compound, space group, system, method, remark, formation energy [eV/atom], experiment
RbNa2VO4, I-42m, -, RPA@r²SCAN, -, -2.30, -
Sc3NbMn8, P1, -, r2SCAN meta-GGA, -, -0.09, -
W4Ir2PtAg, Pmm2, -, r2SCAN meta-GGA, -, -0.02, -
monoclinic Na3Ca2PaO6, "C2/m, no. 12", -, r2SCAN meta-GGA, -, -2.92, -
cubic Ca6SnO8, "Fm-3m, no. 225", -, MS1, -, -2.84, -
Sr2Ca8Mg, C2/m, -, r2SCAN meta-GGA, -, 0.03, -
monoclinic C2H8Cl5Hg2N, "P2_1/c, no. 14", -, r²SCAN+rVV10, -, -0.55, -
monoclinic MgSn2, "C2/m, no. 12", -, r²SCAN+D3(BJ)-ATM, -, 0.05, -
alpha-quartz GeO2, "P3_121, no. 152", -, DFT (PBEsol), -, -1.66, "formation enthalpy = -550 kJ/mol, or -1.9 eV/atom (298 K, thermochemical tables)"
(Y0.125Ca0.875)2Ru2O7, "Fd-3m, no. 227", random mixed crystal, r2SCAN meta-GGA, -, -2.05, -
TaNbWMo3, P21/m, -, r2SCAN meta-GGA, -, -0.10, -
cubic Fr2AgBiCl6, "Fm-3m, no. 225", -, GAM, doubtful: it includes the strain energy of another functional's geometry, -1.38, -
K2GeSi3O9, P63/m, -, r2SCAN meta-GGA, -, -2.66, -
monoclinic K3MnO3, "P2_1/c, no. 14", -, r2SCAN meta-GGA, -, -1.72, -
orthorhombic Fe2Rh2Pt5, "Fmmm, no. 69", -, r2SCAN meta-GGA, -, -0.23, -
Si3S4, P6222, -, r²SCAN+rVV10, -, -0.51, -
Hf2Al, Cmcm, -, r²SCAN+SOC, doubtful: it includes the strain energy of another functional's geometry, -0.26, -
trigonal KPbNiF6, "P312, no. 149", -, r²SCAN+U, -, -2.40, -
cubic Zr12In2SnBi, "Fm-3, no. 202", -, DFT (PBEsol), -, -0.31, -
monoclinic Mo3GaSi5, "C2, no. 5", -, r2SCAN meta-GGA, -, -0.40, -
C3H8ClNO4, P21/c, -, r²SCAN+rVV10, -, -0.21, -
rhombohedral RbSiF5, "R3m, no. 160", -, r²SCAN+rVV10, -, -3.40, -
tetragonal LaRuRh2B, "P4/mmm, no. 123", -, MACE-MPA-0 (machine-learned potential), -, -0.52, -
SrCa4MgSe6, C2/m, -, SevenNet-0+D3(BJ) (machine-learned potential), -, -1.96, -